* AgHgSBr (Pmc21): r²SCAN+rVV10 volume per atom 26.4 Å3/atom [experiment: AgHgSBr (Pmma): volume 26.49 Å³/atom (diffraction)]
* Ca3Bi2Ge3O12 (Ia-3d, no. 230): r2SCAN meta-GGA ΔHf -2.20 eV atom⁻¹
* Na2Cu(OH)4 (P21/c, no. 14): HSE06 hybrid DFT computed VBM–CBM gap 4.16 eV
* Zr2Al3Si (P63/mmc, no. 194): r2SCAN meta-GGA mass density 4.76 g/cm^3, cohesive energy Ec 5.01 eV atom⁻¹, density of states at the Fermi energy 0.423 per eV per atom
* chalcopyrite CuGaTe2: DFT (PBEsol) elastic constant C13 44.55 GPa, elastic constant C33 78.39 GPa, elastic constant C44 35.50 GPa, Voigt-Reuss-Hill Poisson ratio ν_VRH 0.295, vL (polycrystal) 3.902 km/s, transverse elastic wave velocity in the polycrystal 2.102 km/s [experiment: longitudinal speed of sound 3.985 km/s (polycrystal, ultrasonic pulse-echo), transverse speed of sound 2.072 km/s]
* scheelite-type ScPO4: r2SCAN meta-GGA ΔHf -3.06 eV atom⁻¹
* NaV2O4 (Ama2): r²SCAN+U mass density 4.48 g/cm^3, E_hull (compound itself excluded from the hull) 24 meV per atom
* In6TeSSe4 (Cm), sheet, 1 layer: PBE+D3(BJ) cleavage energy Ecl 0.30 J m-2
* Li2CeIBr5 (Cm, no. 8): HSE06 hybrid DFT computed VBM–CBM gap 2.18 eV
* Sr(OCN)2 (Fdd2, no. 43): DFT (PBE) computed Eg^dir 4.81 eV
* NbOI3 (C2, no. 5): r²SCAN+rVV10 net magnetic moment μ 0.00 μ_B/atom
* Cs2PdI4Br2 (I4/mmm, no. 139): HSE06 hybrid DFT computed VBM–CBM gap 0.55 eV
* AgFeF4 (R3, no. 146): r2SCAN meta-GGA ΔHf -2.12 eV atom⁻¹
* AlBN2 (R3m, no. 160), -1% biaxial strain parallel to (11-20): DFT (PBE) strain energy per atom 3.187 meV per atom, mean biaxial stress (tension positive) -5.567 GPa
* VN2F2 (P4/mmm): r²SCAN+rVV10 ΔHf -1.82 eV atom⁻¹
* C15 Au2Bi, at 2 GPa: PET-OMAD-S (machine-learned potential) (remark: without LO-TO splitting) ω_max(Γ) 196 cm^-1
* Na2Ti(BO3)2 (R-3, no. 148): HSE06 hybrid DFT computed VBM–CBM gap 4.66 eV
* Ba7B16O31 (C2, no. 5): r2SCAN meta-GGA maximum phonon frequency ω_max at Γ (with NAC) 1567 cm^-1
* scheelite-type NaO4I: PET-OMAD-S (machine-learned potential) (remark: without LO-TO splitting) ω_max(Γ) 790 cm^-1 [experiment: highest zone-centre phonon 847.3 cm⁻¹ (powder, 293 K, Raman)]
* Yb2Ga (Pnma, no. 62): r2SCAN meta-GGA ΔHf -0.48 eV atom⁻¹
* InI (Cmcm, no. 63): a fit to the RPA's screening (on r²SCAN's bands) range-separation parameter μ 1.13 Å⁻¹
* ThIrSi2 (Cmcm, no. 63): phonons alone in r²SCAN, at 300 K electron MFP at room temperature from r²SCAN 7.7 nm
* HfO2: monoclinic HfO2 with 1 Ag, 1 F and 1 H added, in charge state +2, structure 5483ce: PBEsol energy difference ΔE with respect to the starting configuration 0.20 eV
* Ba2CrRuO6 (R-3m, no. 166): r2SCAN meta-GGA largest atom-resolved magnetic moment 2.06 μB, μ_0M_s 0.00 T, energetic preference for ferromagnetism over the lowest-lying alternative ordering -286 meV per magnetic atom